Simulation summary

Crystal; Space group; Functional; Result; experiment
Bi3ScO6; #14; r2SCAN; "shear modulus 55.2 GPa; Young's modulus 145 GPa; Poisson ratio 0.31; density 8.71 g/cm³; hydrostatic bulk modulus 127 GPa; universal anisotropy index 0.20"; -
ScFe3Si2; #191; r2SCAN; "shear modulus 105 GPa; Young's modulus 256 GPa"; -
Ga2Se5; #12; r2SCAN; "shear modulus 11 GPa; Young's modulus 26 GPa"; -
Ba2MgTe3O12; #166; r2SCAN; "shear modulus 51.3 GPa; Young's modulus 128 GPa; Poisson ratio 0.25; density 5.53 g/cm³; hydrostatic bulk modulus 84.2 GPa; universal anisotropy index 1.4"; -
Ti2ZnN; #194; PBEsol; "shear modulus 99 GPa; Young's modulus 244 GPa"; -
Ca2AuN; R-3m; r2SCAN; "shear modulus 33.7 GPa; Young's modulus 85.4 GPa; Poisson ratio 0.27; density 6.00 g/cm³; hydrostatic bulk modulus 61.1 GPa; universal anisotropy index 0.38"; -
Sc2Pd3Ge2; #12; r2SCAN; "shear modulus 46.4 GPa; Young's modulus 124 GPa; Poisson ratio 0.33; density 7.75 g/cm³; hydrostatic bulk modulus 123 GPa; universal anisotropy index 0.96"; -
NiPdAuIn; #47; r2SCAN; "shear modulus 59.9 GPa; Young's modulus 160 GPa; Poisson ratio 0.33; density 12.7 g/cm³; hydrostatic bulk modulus 159 GPa; universal anisotropy index 0.58"; -
palladium ditelluride; #12; r²SCAN+rVV10; "shear modulus 24.4 GPa; Young's modulus 65.8 GPa; Poisson ratio 0.35; density 7.96 g/cm³; hydrostatic bulk modulus 70.2 GPa; universal anisotropy index 0.44"; "PdTe2 (Cd(OH)2 (C6) type, P-3m1): density = 8.3 g/cm³ (single crystal, X-ray density); PdTe2 (trigonal layered CdI2-type, P-3m1): bulk modulus = 62.9 GPa (powder, 300 K, high-pressure XRD)"
Zr5C3N2; #166; r2SCAN; "shear modulus 181 GPa; Young's modulus 435 GPa; Poisson ratio 0.20; density 6.81 g/cm³; hydrostatic bulk modulus 243 GPa; universal anisotropy index 0.01"; -
BaZr2Bi2; #139; r²SCAN+rVV10; "shear modulus 25.0 GPa; Young's modulus 64.3 GPa; Poisson ratio 0.29; density 7.85 g/cm³; hydrostatic bulk modulus 49.7 GPa; universal anisotropy index 0.32"; -
La2MnGa10; #139; PBEsol; "shear modulus 31 GPa; Young's modulus 82 GPa"; -
PdIn2; #225; r2SCAN; "shear modulus 27.7 GPa; Young's modulus 75.3 GPa; Poisson ratio 0.36; density 8.54 g/cm³; hydrostatic bulk modulus 90.1 GPa; universal anisotropy index 0.03"; -
Mn2Ti3S8; C2/m; r2SCAN; "shear modulus 30.9 GPa; Young's modulus 78.7 GPa; Poisson ratio 0.27; density 3.42 g/cm³; hydrostatic bulk modulus 49.9 GPa; universal anisotropy index 1.7"; -
zirconium titanate; #4; r²SCAN+rVV10; "shear modulus 93 GPa; Young's modulus 235 GPa"; ZrTiO4 (alloy, Pbcn): Young's modulus = 161 GPa (impulse excitation on ceramics of several porosities)
B20 iron germanide; -; r2SCAN; "shear modulus 66 GPa; Young's modulus 164 GPa"; -
La2HfN2Se2; #139; r2SCAN; "shear modulus 65.5 GPa; Young's modulus 162 GPa; Poisson ratio 0.24; density 7.57 g/cm³; hydrostatic bulk modulus 94.6 GPa; universal anisotropy index 0.91"; -
Cu2ZnMn(AsO4)2; #2; r²SCAN+U; "shear modulus 24 GPa; Young's modulus 66 GPa"; -
HfRhGa; #189; r2SCAN; "shear modulus 46.1 GPa; Young's modulus 126 GPa; Poisson ratio 0.37; density 11.8 g/cm³; hydrostatic bulk modulus 150 GPa; universal anisotropy index 4.6"; -
Sr2OsH6; #225; r2SCAN; "shear modulus 34.4 GPa; Young's modulus 85.1 GPa; Poisson ratio 0.24; density 5.58 g/cm³; hydrostatic bulk modulus 54.2 GPa; universal anisotropy index 0.12"; -
Zr3Sb; I-4; r2SCAN; "shear modulus 52.3 GPa; Young's modulus 135 GPa; Poisson ratio 0.30; density 7.08 g/cm³; hydrostatic bulk modulus 110 GPa; universal anisotropy index 0.10"; -
ScPtGa2; #63; r2SCAN; "shear modulus 58 GPa; Young's modulus 153 GPa"; -
BaMg11Ag; #12; r2SCAN; "shear modulus 20.3 GPa; Young's modulus 51.5 GPa; Poisson ratio 0.27; density 2.67 g/cm³; hydrostatic bulk modulus 36.7 GPa; universal anisotropy index 0.83"; -
RbHf4N5; #166; PBEsol; "shear modulus 104 GPa; Young's modulus 260 GPa"; -